Computed values

When Pb3ZrTi2O9 (space group Cm) is calculated with r²SCAN, the Tr(ε$_∞$)/3 is 6.00, the mean energy ⟨ħω⟩ of the polar phonon modes is 56 meV and the mean phonon energy is 37 meV.

We ran r²SCAN+rVV10 and r²SCAN on Bi3AsS3 (space group P21/m) and found that its Tr(ε$_∞$)/3 is 24.09.

When KSnSb (space group P63mc) is calculated with r²SCAN+rVV10 and r²SCAN, the Tr(ε$_∞$)/3 is 9.82.

We ran r²SCAN on tetragonal SnSrO$_3$ (space group I4/mcm) and found that its Tr(ε$_∞$)/3 is 3.96.

When yttrium fluoride (YF$_3$) (space group P6$_3$cm) is calculated with r²SCAN, the Tr(ε$_∞$)/3 is 2.66. In the lab, YF3 (Pnma) shows an electronic permittivity of 2.289 (along a, 295 K, polarized infrared reflectance).

When ScLiAs$_2$O$_7$ (space group C2) is calculated with r²SCAN, the Tr(ε$_∞$)/3 is 3.21.

We ran r²SCAN+rVV10 and r²SCAN on In$_2$SbP (space group I$\bar{4}$2d) and found that its Tr(ε$_∞$)/3 is 12.43.

When CaBPO$_5$ (space group P3$_1$21) is calculated with r²SCAN, the Tr(ε$_∞$)/3 is 2.79.